| Formula | Space group | expt. | Theory | Remark | Formation energy [eV atom⁻¹] |
|---|---|---|---|---|---|
| HgAuSBr | Pnma | - | r2SCAN+rVV10 | - | -0.23 |
| InSn2IBr4 | I4/mcm | - | r2SCAN+rVV10 | - | -0.72 |
| U2Al3C4 | P6_3/mmc | - | PBE | - | -0.17 |
| HfTi2Nb3C6 | C2/m | - | PW91 | doubtful: it includes the strain energy of another functional's geometry | -0.80 |
| cubic dicalcium stannide | - | - | PBE | - | -0.62 |
| Al4N3P | P3m1 | - | r2SCAN | - | -1.14 |
| FePt(CN)2 | R-3m | - | r2SCAN | - | 0.22 |
| cubic cesium tin tribromide | Pm-3m | - | r2SCAN+rVV10 | - | -1.35 |
| Fr5Zr2Br2F11 | C2/m | - | r2SCAN | - | -3.33 |
| HfMo2 | P63/mmc | HfMo2 (Fd-3m): formation enthalpy = -19.2 kJ/mol (powder, high-temperature direct synthesis calorimetry) | PBE | - | -0.14 |
| NaMn3Nb4O12 | Im-3 | - | PBE+U | - | -2.58 |
| SrGe3Br5 | P-3m1 | - | r2SCAN+rVV10 | - | -1.02 |
| ZrSiO4 | I41/amd | formation enthalpy = -2033.4 kJ/mol (zircon, 298 K) | PBEsol | - | -3.26 |
| Li3Ca4RhN4 | Cmmm | - | r2SCAN | - | -0.73 |
| KPt3Cu2 | P6/mmm | - | r2SCAN | - | -0.17 |
| LiGdSi | P-62m | - | r2SCAN | - | -0.61 |